| Formula | Functional | γ [mJ/(mol K²)] | experimental value |
|---|---|---|---|
| low-temperature LaIr₂Si₂ | PBEsol with the coupling to phonons | 7.37 | LaIr2Si2 (P4/nmm): Sommerfeld coefficient = 8.1 mJ/(mol K²) (from the heat capacity, on a polycrystal) |